Within PBEsol, NaCd2InSe4 (I-42m) is found to have a volume per atom of 29 Å³/atom. La3Co2Al3 (C2/m) was studied in r²SCAN, where its C46 equals -3.8 GPa. Within r²SCAN, TaCo2Ir (I-4m2) is found to have a site-resolved magnetic moment (Ta) of -0.21 Bohr magnetons and a site-resolved magnetic moment (Ir) of 0.16 Bohr magnetons. Within revTPSS, yttrium aluminum garnet (Y3Al5O12) is found to have a speed of sound for longitudinal waves of 8.41 km s⁻¹, a transverse speed of sound of 4.84 km s⁻¹ and a characteristic Debye temperature Θ of 721 K. In experiments on it, the longitudinal speed of sound is 8.56 km/s (garnet), the transverse speed of sound is 5.03 km/s (garnet, single crystal) and the Debye temperature is 710 K (polycrystal, from elastic constants, ultrasonic pulse-echo speeds of sound). Within r²SCAN+rVV10, InTeI (P2_1/c) is found to have a principal EFG component Vzz at the I site of 51.0 ×10²¹ V/m², a η of the EFG at I of 0.06, an I NQCC (absolute value) of 849 MHz and a highest NQR transition frequency for I of 254 MHz. Na2EuO3 (C2/c) was studied in r²SCAN, where its formation energy per atom equals -2.1 eV atom⁻¹. Within LDA, TaAs (P63/mmc) is found to have a D(E) averaged from about 0.2 eV below to about 0.2 eV above EF of 0.523 states/eV per atom and a mean Fermi velocity ⟨vF⟩ of 4.926 10⁵ m/s. the β-Ca3N2 (10-11) surface (outermost layer Ca, subsurface N, Ca and N, from the bulk band edges) was studied in HSE06, where its surface electron affinity equals 1.7 eV. Within LDA, SnSi3Ge4 (P3m1) is found to have a lowest zone-centre optic mode frequency (negative when imaginary) of 48.88 1/cm. Ba2Pu2O7 (Imma) was studied in r²SCAN+U, where its formation energy per atom equals -3.2 eV atom⁻¹. Within HSE06, C6H8Cl2N2Pt (P2/c) (remark: doubtful) is found to have a mh* (harmonic average over directions) of 0.668 mₑ. TiTaFeCo (F-43m) was studied in HSE06 (remark: doubtful: it includes the strain energy of another functional's geometry), where its formation energy per atom equals -0.2 eV atom⁻¹. Hf3Ni4Sb4 (I-42m) was studied in r²SCAN, where its effective e33 along the optimum direction equals 0.04 C/m², its highest longitudinal piezoelectric charge constant d equals 0.2 pC/N, its largest piezoelectric shear constant d equals 0.8 pC/N, its magnitude of dh equals 0.0 pC/N, its longitudinal g_max equals 1.3 mV m/N and its max. thickness-mode k² equals 0.0 %. Within r²SCAN, La2OsO5 (I4/m) is found to have a distance to the convex hull of 0.0 meV per atom, a cohesive energy per atom of 6.61 eV atom⁻¹, a D_calc of 7.52 g/cm^3 and a formation energy with SOC of -2.840 eV atom⁻¹. Within r²SCAN, LaCo3 (Pmmn) is found to have a magnetic moment of 0.0 Bohr magnetons per atom. Within r²SCAN with dielectric-dependent hybrid r²SCAN band edges, amorphous MgO deposited on Si(100) (remark: a learned potential made the glass; this method failed its lab check) is found to have a valence band discontinuity (barrier for holes) of 3.23 eV and an internal photoemission barrier of 2.59 eV.